First-principles data

| crystal | space group | theory | remark | ΔHf [eV per atom] | observed |
|---|---|---|---|---|---|
| Na2KP | Pmmn | PBEsol | - | -0.3 | - |
| Ir7Ta | Fm-3m | OFR2 | - | -0.3 | - |
| Ti2BiScBa2O9 | Cmmm | SevenNet-0+D3(BJ) (machine-learned potential) | - | -2.9 | - |
| MgPd9Bi2 | P4/mmm | r2SCAN | - | -0.3 | - |
| Cu3Fe2(SeO3)6 | P21/c | r2SCAN+U | - | -1.0 | - |
| TlHg5Br11 | C2/m | r2SCAN+rVV10 | - | -0.6 | - |
| SrPtP | Pmc21 | r2SCAN | - | -1.2 | - |
| ZnCa2N2 | I4/mmm | r2SCAN | - | -0.9 | formation enthalpy = -379 kJ/mol, or -0.785 eV/atom (298 K, calorimetry) |
| KNaAg2Se2 | P-3m1 | PBEsol+D3 | - | -0.6 | - |
| MnCuTeO6 | P42nm | r2SCAN+U | - | -1.3 | - |
| Al4N3As | Cm | MS-B86bl | - | -0.8 | - |
| SnC2N2Se2 | P-1 | rev-vdW-DF2 | doubtful: it includes the strain energy of another functional's geometry | 0.2 | - |
| CoNiGeSi | Pmc21 | r2SCAN | - | -0.3 | - |
| W5Co | Cmmm | HSE06 | - | 0.1 | - |
| Os2YSi2 | I4/mmm | r2SCAN | - | -0.8 | - |
| Al3RuBa | Pm-3m | r2SCAN | - | -0.5 | - |
| Fe2RbTe3 | Cmcm | r2SCAN+rVV10 | - | -0.5 | - |
| YGa2BO6 | C2/c | r2SCAN | - | -2.6 | - |
| inverse spinel Ga2MgO4 | Imma | r2SCAN | - | -2.4 | - |
| Zn2Cu4TiMg | P4/mmm | r2SCAN | - | -0.1 | - |
| BiS2 | C2/m | LAK | doubtful: it includes the strain energy of another functional's geometry | -0.3 | - |
| Rb2BaPb2S4 | C2/m | r2SCAN+rVV10 | - | -1.2 | - |
| SnZr2Mg | I4/mmm | LDA | doubtful: it includes the strain energy of another functional's geometry | -0.4 | - |
| MnYTlSe3 | Cmcm | r2SCAN+rVV10 | - | -1.3 | - |
| LaNiCoSn2 | P4/nmm | PET-OMat-S (machine-learned potential) | - | -0.5 | - |
| Ba3TiO5 | P4/ncc | r2SCAN+U | - | -3.2 | - |
| NpLa3Ca2N6 | P-1 | r2SCAN | - | -1.5 | - |
| HfPdBi2O6 | Ima2 | r2SCAN+rVV10 | - | -1.9 | - |
| SnP2O7 | P21/c | HSE06 | - | -2.2 | - |
| NpPaCa2O8 | P2/m | r2SCAN | - | -3.3 | - |
| Nb2Ge3 | C2/m | N12 | doubtful: it includes the strain energy of another functional's geometry | -0.4 | - |
| PdSr | P63/mmc | r2SCAN | - | -0.6 | - |